With DFT-r2SCAN, we obtain for NiRuP4 [#10] an intraband plasma frequency of 2.94 eV, an RMS Fermi velocity of 3.92 ×10⁵ m/s, a λ × ρ0 of 26.5 ×10⁻¹⁶ Ω m², a min. plasma freq. of 2.41 eV, a highest plasma frequency ωp in any direction of 3.41 eV and a product of bulk resistivity and mean free path (ρ0λ) along the optimal axis of 22.2 ×10⁻¹⁶ Ω m².
Calculations on rubidium nickel tribromide (RbNiBr3) [#194] with DFT-HSE06 yield a magnitude of the largest Ni magnetic moment within atomic spheres of 1.64 μB.
As measured, Y2O3 (Ia-3) has a cohesive energy of 7.21 eV per atom (with the zero-point motion left in, extrapolated to 0 K, from enthalpies of formation and atomisation). As measured, Y2O3 (bcc, Ia-3) has a density of 5.03 g/cm³. With DFT-r2SCAN, we obtain for hexagonal yttrium sesquioxide [#164] an E_hull of 55 meV atom⁻¹, a cohesion energy of 7.17 eV atom⁻¹ and a D_calc of 5.54 g/cm³.
With HSE06+D3(BJ), we obtain for Tl4BiSb3 [#139] a lowest optical phonon frequency at Γ (imaginary shown as negative) of -76.52 cm^-1.
As measured, Ti4O7 (P-1) has a formation enthalpy of -3389.6 kJ/mol (298 K). Calculations on Ti4O7 [P-1] with DFT-PBE yield an E_f of -2.97 eV atom⁻¹.
Calculations on Sr2PtAgN [#123] with DFT-r2SCAN yield a small-sphere absorption in water over the 400–700 nm range of 26 μm²/μm³ and a small-sphere absorption in water over the 700–1350 nm range of 9.7 μm²/μm³.
With PBEsol+D3, we obtain for ordered GaSe0.5S0.5 [#160] a hole conductivity effective mass (directional harmonic mean) of 0.279 m_e.
Calculations on C13H17NO2S [P-1] with r2SCAN+rVV10 yield a C 2p electron count per atom (filled states) of 2.8, a normalized first moment of the occupied C 2p projected density of states about the VBM of -4.46 eV, a H 1s electron count per atom (filled states) of 0.7, a normalized first moment of the occupied H 1s projected density of states about the VBM of -4.89 eV, an O 2p electron count per atom (filled states) of 4.5 and a normalized first moment of the occupied O 2p projected density of states about the VBM of -3.63 eV.
With DFT-r2SCAN, we obtain for ZrFe [#63] a nearest-neighbour spacing d(Fe–Fe) of 2.45 Å and a nearest-neighbour bond length d(Zr–Fe) of 2.72 Å.
Calculations on C8H4O4Zn [#14] with r2SCAN+rVV10 yield a C46 of 0.9 GPa.
Calculations on Ti2Mn [#63] with DFT-r2SCAN (remark: The state that began with all its spins parallel has moments of quite other sizes, and lies 60 meV per spin above this order in r2SCAN, which is far more than in the model. So its spins don't follow the model, and none of these values can be relied on) yield a mean-field ordering temperature of 265 K and a Curie–Weiss temperature of 227 K.
With r2SCAN+rVV10 with HSE06 band edges, we obtain for the La2Zr2O7(110)/CdZnTe2(100) [zincblende (110)] interface a valence band offset of La2Zr2O7 with respect to CdZnTe2 of -2.48 eV and a conduction band offset of La2Zr2O7 with respect to CdZnTe2 of 1.53 eV.
Experiment gives Li3NbO4 (C2/m) a volume of 9.48 Å³/atom (300 K, diffraction). Calculations on trilithium niobate (Li3NbO4) [#13] with DFT-r2SCAN yield an average volume per atom of 9.3 A^3/atom.
With DFT-HSE06, we obtain for LiMgPt3Si [#160] an E_f of -0.90 eV atom⁻¹.
Calculations on a random alloy of La1.3Bi0.7Sn2O7 [Fd-3m] with DFT-HSE06 (remark: The cell didn't keep the structure that is given, since the atoms of one kind of site moved 0.21 Å together, so its values are those of a distorted form) yield a calculated band gap Eg of 4.32 eV.
With DFT-r2SCAN, we obtain for VCoSi on AlAs(110) an areal energy density of the interface of 1.95 J/m².
Calculations on Ca2CuAlO5 [#46] with DFT-r2SCAN yield an electric field gradient Vzz at Ca of -2.29 ×10²¹ V/m², a ηQ(Ca) of 0.82, a Ca quadrupolar coupling magnitude of 2.25 MHz, a highest NQR transition frequency for Ca of 0.449 MHz, an electric field gradient Vzz at Cu of 4.19 ×10²¹ V/m² and a ηQ(Cu) of 0.26.
Calculations on Mo3CoNi2Si3 [#156] with MS-B86bl (remark: doubtful) yield a N(E) within ~0.2 eV of EF of 0.617 states/eV per atom.
With DFT-r2SCAN, we obtain for La5Pt2In [#140] a calculated band gap Eg of 0.00 eV.
With mBEEF, we obtain for KTaF6 [P42/mcm] a calculated minimum direct band gap of 6.903 eV.
Calculations on Ca3Sc3Si2TaO14 [#150] with HSE06+BSE yield a binding energy E_bind of the lowest momentum-direct exciton of 1.182 eV, a first bright exciton energy EX of 5.103 eV and an index of refraction n at a wavelength of 589 nm accounting for electron-hole attraction of 1.932.
Calculations on holes in ordered In0.5Ga0.5As0.5P0.5 [#160] with r2SCAN + spin-orbit coupling (remark: The undoped crystal's own electrons and holes change the coefficient by 10 μV/K or more up to 10¹⁸ per cm³ at 600 K and up to 10¹⁹ at 900 K, and the second set's often at heavier doping and lower temperature too. Those values, of which some even have their sign reversed, hang on the gap, and on giving electrons and holes the same relaxation time. r2SCAN usually makes a gap too narrow. HSE06 gives these bands a gap of 0.61 eV) yield a 300 K Seebeck coefficient when doped to 1e+18 carriers per cubic centimeter of 347 μV K⁻¹, a 300 K Seebeck coefficient when doped to 1e+19 carriers per cubic centimeter of 182 μV K⁻¹, a 300 K Seebeck coefficient when doped to 1e+20 carriers per cubic centimeter of 92 μV K⁻¹ and a 300 K Seebeck coefficient when doped to 1e+21 carriers per cubic centimeter of 30 μV K⁻¹.
Calculations on lithium beryllium silicate (Li2BeSiO4) [#20] with DFT-r2SCAN yield an electronic part of the relative permittivity at the r²SCAN level of 2.64.
Calculations on MgPbAt4 [#12] with r2SCAN+rVV10 yield an electron effective mass m* of 0.31 m_e.
With DFT-r2SCAN, we obtain for MgGaAl4 [#65] an E_f of 0.01 eV atom⁻¹.
With r2SCAN + spin-orbit coupling, we obtain for TiRuSi [#62] (remark: The undoped crystal's own electrons and holes change the coefficient by 10 μV/K or more up to 10²¹ per cm³ at 300 K, up to 10²¹ at 600 K and up to 10²¹ at 900 K, and the second set's often at heavier doping and lower temperature too. Those values, of which some even have their sign reversed, hang on the overlap, and on giving electrons and holes the same relaxation time. HSE06 gives these bands no gap) a Seebeck coefficient at zero doping and T = 300 K of -24 μV K⁻¹, a Seebeck coefficient at zero doping and T = 600 K of -30 μV K⁻¹ and a Seebeck coefficient at zero doping and T = 900 K of -22 μV K⁻¹.
With vdW-DF2, we obtain for HfVSnS6 [#146] a calculated band gap Eg of 0.00 eV.
With DFT-r2SCAN, we obtain for Sc2Co3Pt [R-3m] an electric field gradient Vzz at Sc of 0.58 ×10²¹ V/m², a ηQ(Sc) of 0.00, a Sc quadrupolar coupling magnitude of 3.07 MHz, a highest NQR transition frequency for Sc of 0.658 MHz, an electric field gradient Vzz at Co of -3.99 ×10²¹ V/m² and a ηQ(Co) of 0.64.
Calculations on Y2VIr3 [R-3m] with DFT-r2SCAN yield a λe-ph of 0.32, a partial λ of the lowest three phonon branches relative to λ_tot of 18 %, a superconducting Tc of 0.00 K, an anisotropic superconducting transition temperature of 0.00 K, a renormalized Sommerfeld coefficient γ0(1 + λep) of 10 mJ/(K² mol of formula units) and a spin-summed density of states at the Fermi energy of 0.56 per eV per atom.
With r2SCAN+rVV10, we obtain for SiC(100) [F-43m] covered by SnF4(001), fit 2 a minimum distance across the interface d_min of 1.58 Å.
Calculations on Ca3Ni8Pt [R-3m] with DFT-r2SCAN yield a site-resolved magnetic moment (Pt) of 0.05 μB.
With DFT-r2SCAN, we obtain for Sc6Mg2CS [#225] an average volume per atom of 21.4 A^3/atom.